CaAgSb (Pnma)
functional: r2SCAN
maximum zone-center phonon frequency without the nonanalytic correction: 211 cm-1

cubic ZrV$_2$O$_7$ (Pa$\bar{3}$, cubic)
functional: r2SCAN
maximum zone-center phonon frequency without the nonanalytic correction: 1046 cm-1
frequency of the most intense Raman mode in the 120–400 cm⁻¹ range: 377 cm-1
scattering efficiency S of the strongest band at Raman shifts from 120 to 400 cm⁻¹: 140.9 10⁻⁹ per cm and steradian
fraction of the full spectrum's integrated Raman intensity due to the strongest line from 120 to 400 cm⁻¹: 8 %
total Raman dS/dΩ (non-LO modes, 120–400 cm⁻¹): 397.1 10⁻⁹ per cm and steradian
measured: highest zone-centre phonon 1023 cm⁻¹ (powder, 295 K, Raman)

scheelite SrWO4 (I41/a)
functional: r2SCAN
maximum zone-center phonon frequency without the nonanalytic correction: 928 cm-1
IR intensity ratio I$_{max}$(770–1250 cm⁻¹)/I$_{total}$(full spectrum): 51 %
maximum IR mode intensity (770–1250 cm⁻¹): 1804 km/mol per formula unit
ΣI_IR/V (770–1250 cm⁻¹): 30.60 km/mol per Å³
frequency of the strongest IR mode between 770 and 1250 cm⁻¹: 803 cm-1
measured: highest zone-centre phonon 921 cm⁻¹ (room-temperature Raman scattering)